Sn<sub>2</sub>Ge [Cc, monoclinic] was studied in r2SCAN meta-GGA, where its volumetric mass density equals 5.56 g/cc, its decomposition energy (negative if stable) equals 33 meV per atom, its cohesive energy E<sub>c</sub> equals 3.43 eV per atom and its density of states at the Fermi energy equals 0.01 per eV per atom.
MgGa2Al6 [C2/m] was studied in r2SCAN meta-GGA, where its elastic constant C<sub>44</sub> equals 33.0 GPa, its elastic constant C<sub>55</sub> equals 33.6 GPa, its elastic constant C<sub>66</sub> equals 31.1 GPa, its elastic constant C<sub>15</sub> equals 1.0 GPa, its elastic constant C<sub>25</sub> equals 2.7 GPa and its elastic constant C<sub>35</sub> equals -0.9 GPa.
Within r2SCAN meta-GGA, BaLaCu<sub>4</sub> [P6/mmm, hexagonal] is found to have an isotropically averaged Drude plasma energy of 4.012 eV, an ω<sub>p</sub> (basal plane) of 4.577 eV, a free-carrier plasma energy in the c direction of 2.526 eV, a bulk resistivity × MFP, directional mean of 16.44 10⁻¹⁶ Ω m², a ρ<sub>0λ</sub> within the basal plane of 13.43 10⁻¹⁶ Ω m² and a c-axis resistivity–mean free path product of 29.85 10⁻¹⁶ Ω m².
ZnBe<sub>3</sub>Se<sub>4</sub> [P-43m, cubic] was studied in r2SCAN meta-GGA, where its κ<sub>ph</sub>,a (300 K, r2SCAN BTE) equals 28.81 W/m-K, its phonon thermal conductivity along b at 300 K from r²SCAN Boltzmann transport calculations equals 28.81 W/m-K, its lattice thermal conductivity along the c axis at 300 K (BTE, r2SCAN) equals 28.81 W/m-K, its thermal-conductivity-weighted median phonon mean free path at 300 K from r2SCAN BTE calculations equals 166.9 nm, its average LTC at 300 K excluding isotope scattering, from r2SCAN Boltzmann transport calculations equals 33.06 W/m-K and its 4ph scattering rate Γ<sub>4ph</sub> normalised by the total rate for heat-carrying modes at 300 K (BTE with r2SCAN force constants) equals 6.1 %.
Within r2SCAN meta-GGA, Hf<sub>3</sub>Zr<sub>3</sub>FeGa<sub>2</sub> [P-62m, hexagonal] is found to have a Fermi-level DOS projected onto Hf 5d orbitals (per eV per Hf atom) of 1.06, a Fermi-level DOS projected onto Zr 4d orbitals (per eV per Zr atom) of 1.32, a Fermi-level DOS projected onto Fe 3d orbitals (per eV per Fe atom) of 0.86, a Fermi-level DOS projected onto Ga 4s orbitals (per eV per Ga atom) of 0.023 and a Fermi-level DOS projected onto Ga 4p orbitals (per eV per Ga atom) of 0.36.
CuAgZn [P4/nmm, tetragonal] was studied in r2SCAN meta-GGA, where its bulk modulus K equals 120 GPa.
Within r²SCAN shifted to the HSE06 gap+SOC, NaBa<sub>2</sub>AmO<sub>6</sub> [Fm-3m, cubic] is found to have a n(0) of 1.99, an optical permittivity ε<sub>opt</sub> of 3.98, a real part of the complex refractive index at 589 nm of 2.04, an Abbe coefficient of 29, a threshold energy for direct absorption of 1 per micrometer of 3.84 eV and a calculated absorption threshold measured from the band-gap energy of 0.03 eV.
Within r2SCAN meta-GGA, the (100) surface plane of Eu<sub>3</sub>Ag<sub>2</sub> [P4/mbm, tetragonal] (top layer a half layer of Eu, then Ag) is found to have a WF of 2.70 eV.
A random alloy of In2V0.5Ti0.5O5 [Pnma] was studied in r²SCAN+U, where its mean abs. μ<sub>spin</sub> in V spheres equals 0.74 μB.
Within r2SCAN meta-GGA, Sc<sub>4</sub>HfZr [C2/c, monoclinic] is found to have a Drude plasma energy ħΩ_p of 2.37 eV, an rms Fermi velocity ⟨v_F²⟩^(1/2) of 2.31 ×10⁵ m/s, a λ × ρ<sub>0</sub> of 21.6 ×10⁻¹⁶ Ω m², a min. plasma freq. of 1.77 eV, a max. plasma freq. of 2.72 eV and a resistivity scaling figure of merit ρλ for the best axis of 17.2 ×10⁻¹⁶ Ω m².
EuZn2GaSi [I4mm] was studied in DFT (PBEsol), where its lowest zone-center optical phonon frequency (negative if imaginary) equals 77.93 cm^-1.
Within r2SCAN meta-GGA, KPF<sub>6</sub> [R-3, rhombohedral] is found to have an elastic constant C<sub>15</sub> of -0.8 GPa.
Within r2SCAN meta-GGA, LaV<sub>2</sub>Al<sub>20</sub> [Fd-3m, cubic] is found to have a Drude plasma energy ħΩ_p of 2.79 eV, an rms Fermi velocity ⟨v_F²⟩^(1/2) of 4.11 ×10⁵ m/s and a λ × ρ<sub>0</sub> of 28.3 ×10⁻¹⁶ Ω m².
Ta<sub>5</sub>Ru<sub>4</sub>Rh [P4/mmm, tetragonal] was studied in r2SCAN meta-GGA, where its density of states at the Fermi level equals 0.76 per eV per atom.
Measurements on Cd0.5Zn0.5S0.5Se0.5 (wurtzite, P63mc) find a band gap of 2.43 eV (film, 300 K, optical transmission). CdZnSSe [Pmm2, orthorhombic] (+2.4% (001) biaxial strain, out-of-plane dimension fixed) was studied in r2SCAN meta-GGA, where its calculated minimum direct energy gap equals 1.347 eV.
Within the study of doping limits (r²SCAN, against HSE06's band edges), SrTa4O11 [P6322] is found to have an n-type doping limit below the conduction band minimum of 0.11 eV and a VBM-referenced Fermi energy at the hole-doping limit of 1.88 eV.
Within HSE06+SOC, Ba<sub>4</sub>As<sub>2</sub>S [I-42d, tetragonal] is found to have an intrinsic thermopower at 900 K of -390 μV/K.
Within r2SCAN meta-GGA, Hf<sub>2</sub>TaSi<sub>2</sub> [P4/mbm, tetragonal] is found to have a Drude plasma energy ħΩ_p of 3.72 eV, an rms Fermi velocity ⟨v_F²⟩^(1/2) of 5.45 ×10⁵ m/s, a λ × ρ<sub>0</sub> of 19.9 ×10⁻¹⁶ Ω m², a min. plasma freq. of 3.54 eV, a max. plasma freq. of 3.81 eV and a resistivity scaling figure of merit ρλ for the best axis of 19.4 ×10⁻¹⁶ Ω m².
chalcopyrite NaPN2 [I-42d] was studied in r2SCAN meta-GGA, where its largest component of the Pockels tensor equals 1.17 pm/V, its largest EO figure of merit n³r equals 8.54 pm/V and its largest electro-optic n³r normalised to the permittivity along the field equals 1.08 pm/V.
Within r2SCAN meta-GGA, CdZn4Se5 [P3m1] (remark: signs depend on the cell's orientation) is found to have a piezoelectric strain coefficient d<sub>15</sub> of -3.4 pC/N, a piezoelectric strain coefficient d<sub>22</sub> of 1.4 pC/N, a piezoelectric strain coefficient d<sub>31</sub> of -0.8 pC/N and a piezoelectric strain coefficient d<sub>33</sub> of 0.9 pC/N.
Within r2SCAN meta-GGA, CaZn5 [Pnma] is found to have a V<sub>zz</sub> at the Ca nucleus of 2.09 ×10²¹ V/m², an asymmetry parameter of the electric field gradient at Ca of 0.07, a magnitude of C<sub>Q</sub>(Ca) of 2.06 MHz and a maximum calcium nuclear quadrupole resonance (NQR) frequency of 0.442 MHz.
Within r2SCAN meta-GGA, SrBi2Ta2O9 [Aea2] (remark: has imaginary modes; without LO-TO splitting) is found to have a highest Γ-point phonon frequency of 937 cm^-1.
NaGaSiO4 [P63] was studied in r2SCAN meta-GGA, where its NLO coefficient d<sub>powder</sub> equals 0.13 pm/V, its largest second-harmonic generation d coefficient for all-parallel polarisations equals 0.27 pm/V and its Miller's rule coefficient Δ equals 0.032 pm/V.
Within r2SCAN meta-GGA, CdGaON [Pca2<sub>1</sub>, orthorhombic] is found to have a mean phonon frequency ⟨ω⟩ for Cd atoms of 124 cm^-1, a mean phonon frequency ⟨ω⟩ for Ga atoms of 238 cm^-1, a mean phonon frequency ⟨ω⟩ for O atoms of 404 cm^-1 and a mean phonon frequency ⟨ω⟩ for N atoms of 578 cm^-1.
ZnInGaO4 [R3m] was studied in r²SCAN, harmonic, where its highest r2SCAN phonon frequency equals 672 cm^-1, its lowest wavenumber of the cell-doubling phonons calculated with r2SCAN (negative if imaginary) equals 48 cm^-1, its high-to-low edge ratio of the lowest-lying vibrational band gap at the r2SCAN level (1 if no gap opens) equals 1, its r2SCAN rms vibrational amplitude of In per Cartesian direction at 0 K equals 0.033 Å, its mean vibration frequency of indium atoms with the r²SCAN meta-GGA equals 173 cm^-1 and its r²SCAN average force constant of indium equals 262 N/m.
C<sub>18</sub>H<sub>14</sub>N<sub>8</sub> [P-1, triclinic] was studied in r²SCAN+rVV10, where its energy above the convex hull equals 291 meV per atom, its cohesive energy E<sub>c</sub> equals 5.14 eV per atom and its volumetric mass density equals 1.47 g/cc.
Experimentally, LuBO3 (R-3c) has a volume of 11.31 Å³/atom (diffraction). LuBO<sub>3</sub> [Cmcm, orthorhombic] was studied in r²SCAN+rVV10, where its volume per atom equals 10.4 A^3/atom.
LiCaGaN<sub>2</sub> [P2<sub>1</sub>/c, monoclinic] was studied in r2SCAN meta-GGA, where its elastic constant C<sub>46</sub> equals 16.6 GPa.
Co<sub>21</sub>Ge<sub>2</sub>B<sub>6</sub> [Fm-3m, cubic] was studied in r2SCAN meta-GGA, where its volume per atom equals 9.7 A^3/atom.
MnRu<sub>2</sub>Se<sub>5</sub> [Cmc2<sub>1</sub>, orthorhombic] was studied in r²SCAN+rVV10, where its formation energy per atom equals -0.59 eV per atom.
LiCmTiO<sub>4</sub> [P4/nmm, tetragonal] was studied in r²SCAN shifted to the HSE06 gap, where its threshold energy for direct absorption of 1 per micrometer equals 3.71 eV, its calculated absorption threshold measured from the band-gap energy equals 0.37 eV, its threshold energy for direct absorption of 10 per micrometer equals 4.94 eV, its direct absorption coefficient at 589 nm equals 0.00 per μm and its ideal solar conversion efficiency of a 0.5 micron thick PV cell without phonon-assisted absorption equals 0.9 %.
ZnP<sub>2</sub> [P6<sub>3</sub>/mmc, hexagonal] (cell parameters taken from HgP<sub>2</sub>) was studied in DFT (PBEsol) (remark: doubtful), where its lowest zone-center optical phonon frequency (negative if imaginary) equals -38.34 cm^-1.